| Element | Electron affinity (eV) |
|---|---|
| scandium | 0.18 |
| titanium | 0.076 |